compound & space group & method & volume per atom [Å³ per atom] & lab value \\
\hline
CuCdO2 & I4/mcm & r²SCAN+U & 11.9 & - \\
TcCl4 & Pbca & r²SCAN+rVV10 & 24.3 & volume = 24.69 Å³/atom (diffraction) \\